Simulation summary

Q: What does r²SCAN shifted to the HSE06 gap give for NbTaZnO₆ [P3̄1c, #163]?
A: The long-wavelength limit of the optical refractive index n∞ is 2.20, the ion-clamped dielectric constant is 4.82, the real part of the complex refractive index at 589 nm is 2.26, the optical birefringence (λ → ∞) is 0.188, the Δn(589 nm) is 0.202 and the Abbe number Vd is 26.

Q: What does DFT (r2SCAN) give for substitutional selenium on the nitrogen site in amorphous silicon-nitrogen (42.9 at.% Si and 57.1 at.% N) (mean over sites, Fermi level at the valence band's top, against trigonal Se and N2 molecules) (remark: the same calculation in HSE06 failed its lab check in oxides; a learned potential made the glass; a lower structure may be missing)?
A: The formation energy E^f[X^q] at q = +2 is 3.19 eV, the formation energy E^f[X^q] at q = +1 is 2.88 eV, the formation energy E^f[X^q] at q = 0 is 4.56 eV and the formation energy E^f[X^q] at q = -1 is 6.41 eV.

Q: What does LAK give for TaFeSr₂O₆ [P4/mmm, #123] (+3% biaxial strain in the (001) plane, other dimensions held)?
A: The net spin moment is 0.5 μB per atom.

Q: What does r²SCAN+rVV10 give for Al(111)/GaTe monolayer?
A: The unrelaxed W_sep is 0.328 J/m2, the height of the monolayer above the substrate surface is 3.365 Å and the WF of the contact is 4.106 eV.

Task: estimate the hybrid DFT (HSE06) result for the (011) surface of LaNiO2(O2) [P-1] (ending in O over LaNi, from the bulk band edges).
Answer: surface electron affinity 3.7 eV

Task: estimate the DFT (r2SCAN) result for AuPd₃Sb₆Te₂ [R3̄, #148].
Answer: shear modulus of elasticity 35.8 GPa, Young's modulus of elasticity 94.7 GPa, Poisson's ratio 0.32, mass density 8.65 g/cm^3, inverse volume compressibility 88.0 GPa and A^U 0.47

Task: estimate the DFT (r2SCAN) result for CuMn₄Hf₅ [P4/mmm, #123].
Answer: electric field gradient Vzz at Cu -3.16 ×10²¹ V/m², EFG asymmetry parameter η at the Cu site 0.00, magnitude of CQ(Cu) 16.8 MHz and highest-frequency Cu NQR line 8.40 MHz

Q: What does DFT (r2SCAN) give for BiSn₃Pd₁₂ [P4/mmm, #123]?
A: The ρλ along the worst axis is 45.7 ×10⁻¹⁶ Ω m².

Task: estimate the r²SCAN+rVV10 with HSE06 band edges result for hydrogen at an interstitial site in alpha-germanium selenide (in the growth that favours it most).
Answer: ΔHf (EF = E_VBM + Eg/2) 1.38 eV

Q: What does DFT (r2SCAN) give for Ag₂Co₅Ir [Amm2, #38]?
A: The cell volume per atom is 13 Å^3/atom.

Task: estimate the DFT (r2SCAN) result for the hexavanadium tridecaoxide(012) surface [Fmmm, #69] (VO termination above O and VO).
Answer: surface energy γ 1.3 J/m2

Task: estimate the DFT (r2SCAN) result for Cd3Hg2SeTe4 [R3m] (-2.4% biaxial strain in the (10-10) plane, other dimensions held).
Answer: softest optical mode frequency at q = 0 (negative if unstable) 14.14 cm^-1

Q: What does hybrid DFT (HSE06) give for Ga₂In₄P₅As [P3m1, #156]?
A: The calculated bandgap is 0.9 eV.

Q: What does r²SCAN+rVV10 give for AuGaTiS4 [P63mc]?
A: The ΔHf is -0.8 eV atom⁻¹.

Task: estimate the DFT (r2SCAN) result for a random alloy of Gd3Nb0.7Sb0.3O7 [Cmcm] (remark: The cell didn't keep the structure that is given, since the atoms of one kind of site moved 0.22 Å together, so its values are those of a distorted form).
Answer: cell volume per atom 14 Å^3/atom

Task: estimate the PET-OMAD-S (machine-learned potential) result for Cu₂BaS₂ [I4₁/amd, #141].
Answer: cell volume per atom 24 Å^3/atom
Experiment gives Cu2BaS2 (Pnma) a volume of 19.67 Å³/atom (diffraction).